| crystal | space group | case | method | volume [Å³ per atom] | experimental value |
|---|---|---|---|---|---|
| Pt3Ta2 | #139 | - | HSE06 | 16.4 | - |
| In2CdTe2Se2 | #5 | - | r2SCAN | 33.0 | - |
| YScO2Se | P3m1 | - | r2SCAN | 15.8 | - |
| FeAg2Cu | P4/mmm | - | r2SCAN+rVV10 | 14.5 | - |
| Zr5ScN4 | #12 | - | r2SCAN | 14.5 | - |
| La2CuCoO6 | P21/c | - | r2SCAN+U | 11.7 | - |
| C14H13Ag2NO5P2 | P-1 | - | r2SCAN+rVV10 | 10.8 | - |
| Ga2MoTi3 | #65 | - | r2SCAN | 15.6 | - |
| CaZrO3 | R-3 | - | r2SCAN | 13.7 | CaZrO3 (Pm-3m): volume 12.99 Å³/atom (diffraction) |
| PaTaVO6 | P-31c | - | r2SCAN+U | 12.8 | - |
| AuCsClF2 | #12 | - | PET-MAD-S 1.6 (machine-learned potential) | 27.0 | - |
| RbTlO | C2/m | - | r2SCAN+rVV10 | 24.8 | - |
| Al4Ru5Nb | #123 | - | PET-OMAD-S (machine-learned potential) | 13.7 | - |
| Pb2CsF5 | #139 | - | rev-vdW-DF2 | 19.2 | - |
| ordered MgW0.5Mo0.5N2 | #59 | - | r2SCAN | 9.7 | - |
| LaIrPtGa5 | Imm2 | - | r2SCAN | 18.6 | - |
| HgPt6Fe | #123 | - | PBEsol | 15.2 | - |
| ordered BaS0.25Se0.75 | #166 | - | PET-MAD-S 1.6 (machine-learned potential) | 35.6 | - |
| Ga2SSe2 | #109 | - | MACE-MPA-0 (machine-learned potential) | 28.8 | - |
| Zn3Pt6Sr2 | #167 | - | r2SCAN | 18.6 | - |
| ZnLa2O4 | #138 | - | HSE06 | 14.1 | - |
| BaCa2LaPt | P4/mmm | - | r2SCAN | 39.0 | - |
| Ta5Pb2C3 | R-3m | - | PET-OMAD-S (machine-learned potential) | 15.0 | - |
| Pd8Rh9Mn4Mg12Sr2 | #164 | - | r2SCAN+rVV10 | 16.7 | - |
| RhNi5Se8 | #216 | - | r2SCAN | 17.9 | - |
| LaAgZnAs2 | P3m1 | - | r2SCAN | 22.8 | - |
| α-Ti | #194 | - | r2SCAN | 17.3 | volume 17.64 Å³/atom (diffraction) |
| rock-salt NaBr | - | - | PBEsol | 25.9 | volume 26.65 Å³/atom (305 K, diffraction) |
| TlLiO2 | #141 | - | r2SCAN | 11.9 | - |
| CdPd2Ce2 | #127 | - | PBEsol | 22.2 | - |
| SnCdMgS3 | #156 | +1% isotropic strain within the (11-20) plane | r2SCAN-L | 21.1 | - |
| Hf2FeN | R3m | - | PBEsol | 13.7 | - |